Formula  Symmetry  System  Functional  Remark  Result  expt.
beta-magnesium molybdate  -  Hf_Mg  r2SCAN, against HSE06's band edges  -  donor transition level below the conduction band minimum 1.08 eV; acceptor ionisation energy (EA − EV) 4.76 eV  -
Ra2MgRuO6  Fm-3m  -  r2SCAN meta-GGA  -  Ra 6d partial density of states at the Fermi level per eV per Ra atom 0.083; Ru 4d partial density of states at the Fermi level per eV per Ru atom 1.77; O 2p partial density of states at the Fermi level per eV per O atom 0.45  -
Fe2Pd8Sn  C2/m  -  r2SCAN meta-GGA  -  on-site magnetic moment m_Fe 3.50 μ_B  -
BaSrPdAg  Amm2  -1% biaxial strain in the (001) plane  r2SCAN meta-GGA  -  lowest optical phonon frequency at Γ (imaginary shown as negative) 62.88 cm⁻¹  -
ordered PbS0.5Se0.25Te0.25(100) surface  C2/m  7.0 Å film  r2SCAN meta-GGA  -  surface ionization energy 5.4 eV  -
La3Ir2PtSn3  P31m  -  optPBE-vdW  -  average DOS within approximately ±0.4 eV of the Fermi level 0.500 states/eV per atom  -
wurtzite indium arsenide  P63mc  Vac_As  r2SCAN+rVV10 with HSE06 band edges  -  charge-state transition level (+/0) referenced to the VBM 0.46 eV; charge-state transition level (+/0) under the CBM 0.00 eV  -
CeRhIn5  P4/mmm  -  BLYP  -  second-order elastic constant C33 87.4 GPa; second-order elastic constant C44 27.5 GPa; second-order elastic constant C66 27.8 GPa  C33 141.4 GPa (tetragonal HoCoGa5 type, single crystal, 300 K, resonant ultrasound spectroscopy), C44 43.4 GPa (tetragonal HoCoGa5 type, single crystal, 300 K, resonant ultrasound spectroscopy), C66 41.8 GPa (tetragonal HoCoGa5 type, single crystal, 300 K, resonant ultrasound spectroscopy)
Rb2CaPuO6  Fm-3m  -  r2SCAN meta-GGA  -  average Bader volume of Rb 22.9 Å³; average Bader volume of Ca 12.0 Å³; average Bader volume of Pu 12.2 Å³; average Bader volume of O 15.2 Å³  -
Ti2V3Cu  R-3m  -  HSE06 hybrid DFT  -  bulk modulus B 167 GPa  -
Sc2TiAuO  P4/mmm  -  r2SCAN meta-GGA  -  average Bader volume of Sc 10.8 Å³; average Bader volume of Ti 12.0 Å³; average Bader volume of Au 33.8 Å³; average Bader volume of O 10.9 Å³  -
Sr2MgN2  Ibam  -  r2SCAN meta-GGA  -  Eg (r2SCAN, no SOC) 1.40 eV  -
ordered Cd0.75Zn0.25Te  I-42m  Cd_i  r2SCAN+rVV10 with HSE06 band edges  further charges may be stable  charge-state transition level (2+/+) referenced to the VBM 1.19 eV; charge-state transition level (2+/+) under the CBM 0.52 eV; charge-state transition level (+/0) referenced to the VBM 1.36 eV; charge-state transition level (+/0) under the CBM 0.35 eV  -
Sr2MnS3  Pnma  -  r2SCAN meta-GGA  -  density-of-states mass of conduction electrons 0.77 m_0; effective density of states in the conduction band at 300 K 1.7e+19 per cm³; energy separation to the next conduction band of the same spin 0.06 eV; effective mass (holes) 5.6 m_0; hole DOS mass mdh 3.9 m_0; effective density of states in the valence band at 300 K 1.9e+20 per cm³  -
Ga4TiO8  C2/m  -  derived from HSE06, and from the study of doping limits (r2SCAN, against HSE06's band edges)  -  width of the Fermi-level window between the doping limits 1.91 eV  -
Zn2Ga6Sn  C2/m  -  r2SCAN meta-GGA  -  average Bader volume of Zn 15.5 Å³; average Bader volume of Ga 18.4 Å³; average Bader volume of Sn 25.4 Å³  -